First-principles data

With r2SCAN, we obtain for TlBF₄ (thallium(I) tetrafluoroborate) (Pnma) a Tl RMS displacement per axis at 0 K of 0.048 Å, a B RMS displacement per axis at 0 K of 0.067 Å and a F RMS displacement per axis at 0 K of 0.086 Å.
Calculations on Mg2Cd3Te5 (R-3m) with PET-MAD-S 1.6 (machine-learned potential) yield a volume per atom of 28 Å³/atom.
With r2SCAN, we obtain for Ag₂HfF₆ (P4₂/mnm) an electron effective mass m* of 0.60 m0.
With HSE06, we obtain for Ga2B2As3Sb (P3m1) (+2% biaxial strain in the (10-10) plane, other dimensions held) a N(E) within ~0.2 eV of EF of 0.135 states/eV per atom, a strain-induced change in total energy of 9.075 meV/atom and an avg. in-plane stress (+ = tension) of 3.862 GPa.
With r2SCAN, we obtain for the neutral point defect V_O in Na₂Ba₂UO₂S₄ (P1̄) (O-rich conditions) a formation energy before geometry optimization of 4.99 eV.
With r2SCAN, we obtain for Sr₆Cu₇Mn₄O₁₀S₆ (Cmm2) a volume per atom of 14 Å³/atom.
With r2SCAN, we obtain for the (010) face of Co₂As (dicobalt arsenide) (Amm2) (terminated by Co over As) a direction-averaged surface stress (tensile positive) of 2.8 N/m.
With r2SCAN, we obtain for SnSbO₄ (I4₁md) an absorptive part of the interband relative permittivity at 0.5 eV of 13, an absorptive part of the interband relative permittivity at 0.75 eV of 9.4, an absorptive part of the interband relative permittivity at 1 eV of 7.9, an absorptive part of the interband relative permittivity at 1.25 eV of 2.5, an absorptive part of the interband relative permittivity at 1.5 eV of 0.95 and an absorptive part of the interband relative permittivity at 2 eV of 5.8.
With r²SCAN+rVV10, we obtain for amorphous Ta54Pb25Zr21 oxide (remark: a learned potential made the glass) a density of 7.48 g/cc.
With HSE06+SOC, we obtain for holes in YAg3Te3 (R-3) a thermoelectric power at 900 K and a carrier density of 1e+18 cm⁻³ of 572 μV/K, a thermoelectric power at 900 K and a carrier density of 1e+19 cm⁻³ of 379 μV/K, a thermoelectric power at 900 K and a carrier density of 1e+20 cm⁻³ of 216 μV/K and a thermoelectric power at 900 K and a carrier density of 1e+21 cm⁻³ of 81 μV/K.
Calculations on KBa3CaB3N6 (R-3m) with an estimate of Ce³⁺'s light (r²SCAN+U ΔSCF and a learned potential's force constants) yield an estimated Stokes shift for trivalent cerium of 0.16 eV and an estimated spectral width of each of the two luminescence bands of trivalent cerium at 300 K of 165 meV.
With r2SCAN, we obtain for ScTiCu₄Ga₂ (P4/mmm) an optical absorption per unit volume of a small spherical particle in water between 400 and 700 nm of 13 μm²/μm³ and an optical absorption per unit volume of a small spherical particle in water between 700 and 1350 nm of 6.6 μm²/μm³.